DFT results

We ran HSE06 on Ca3Y4F18 (space group I-43m) and found that its calculated smallest direct band-gap energy Eg,dir is 9.86 eV.
We ran HSE06 on double perovskite Sr₂YNbO₆ and found that its calculated smallest direct band-gap energy Eg,dir is 4.92 eV. In the lab, it shows a band gap of 3.9 eV (powder, diffuse reflectance).
We ran HSE06 on MgCrSi2O6 (space group C2/c) and found that its calculated smallest direct band-gap energy Eg,dir is 3.16 eV.
When Cs₂NiPd₃F₁₂ (space group C2/m, no. 12) is calculated with HSE06, the calculated smallest direct band-gap energy Eg,dir is 2.41 eV.
We ran HSE06 on Ba3Zr2S7 (space group P42/mnm) and found that its calculated smallest direct band-gap energy Eg,dir is 1.69 eV. In the lab, Ba3Zr2S7 (P42/mnm) shows a band gap of 1.28 eV (single crystal, 295 K, photoluminescence peak).
When BaMn(SeO₄)₂ (space group R-3, no. 148) is calculated with HSE06, the calculated smallest direct band-gap energy Eg,dir is 4.17 eV.
When La₄InSbS₉ (space group P4₁2₁2, no. 92) (r2SCAN-optimized structure) is calculated with CAM-B3LYP, the calculated smallest direct band-gap energy Eg,dir is 6.00 eV. Experiment gives it an optical gap of 2.07 eV.
We ran HSE06+D3 on WMo₃Se₂S₆ (space group P-6m2, no. 187) and found that its calculated smallest direct band-gap energy Eg,dir is 1.35 eV, its calculated Eg (with SOC) is 1.06 eV, its theoretical density is 6.62 g cm⁻³ and its energy relative to competing phases is 26 meV/atom.
When Hg₂In₈SnSe₃S₁₃ (space group R3m, no. 160) is calculated with HSE06, the calculated smallest direct band-gap energy Eg,dir is 1.09 eV.
We ran HSE06 on PmTmCl₃ (space group C2/m, no. 12) (remark: 4f levels left out) and found that its calculated smallest direct band-gap energy Eg,dir is 1.27 eV.
We ran HSE06 on SeO₂ (space group P4₂/mbc, no. 135) and found that its calculated smallest direct band-gap energy Eg,dir is 5.34 eV and its calculated Eg (with SOC) is 5.05 eV.
When Bi3(TeO6)(BO3) (space group P63) is calculated with GW (G0W0 from r2SCAN), the calculated smallest direct band-gap energy Eg,dir is 4.64 eV, the quasiparticle weight at the valence band maximum is 0.78, the quasiparticle renormalization factor Z at the CBM is 0.83, the calculated Eg (with SOC) is 4.06 eV and the calculated spin-orbit-corrected direct band-gap energy is 4.17 eV.
When BaF₃ (space group R-3m, no. 166) is calculated with r²SCAN, the calculated smallest direct band-gap energy Eg,dir is 1.72 eV.
We ran HSE06 on Al5Nb3O12 (space group P63/mmc) and found that its calculated smallest direct band-gap energy Eg,dir is 2.53 eV and its calculated Eg (with SOC) is 1.96 eV.
We ran r2SCAN+rVV10 on BiSnF₅ (space group Cc, no. 9) and found that its calculated smallest direct band-gap energy Eg,dir is 4.27 eV.
We ran HSE06 on GdY2N3 (space group P-3m1) and found that its calculated smallest direct band-gap energy Eg,dir is 1.17 eV.
When Li₂AgSiF₈ (space group Cmmm, no. 65) is calculated with HSE06, the calculated smallest direct band-gap energy Eg,dir is 3.08 eV.
We ran HSE06 on Hf4Zr6Rh9AuSn2Bi8 (space group P-4) and found that its calculated smallest direct band-gap energy Eg,dir is 1.26 eV.
We ran r2SCAN+rVV10 on LiBa2AlS4 (space group P21/m) and found that its calculated smallest direct band-gap energy Eg,dir is 2.70 eV.
We ran HSE06 on CdP₄O₁₁ (space group P-1, no. 2) and found that its calculated smallest direct band-gap energy Eg,dir is 6.47 eV and its calculated Eg (with SOC) is 6.47 eV.
When C₃₅H₃₈O₅ (space group P1, no. 1) is calculated with HSE06, the calculated smallest direct band-gap energy Eg,dir is 5.03 eV and the calculated Eg (with SOC) is 5.01 eV.
We ran HSE06 on Ga₂SiPo (space group I-42d, no. 122) and found that its calculated smallest direct band-gap energy Eg,dir is 0.91 eV.
We ran r²SCAN on ZnInHfN3 (space group R3m) and found that its calculated smallest direct band-gap energy Eg,dir is 1.41 eV.
When AgBi₂SbO₆ (space group R3, no. 146) is calculated with r²SCAN, the calculated smallest direct band-gap energy Eg,dir is 3.08 eV and the calculated Eg (with SOC) is 2.41 eV.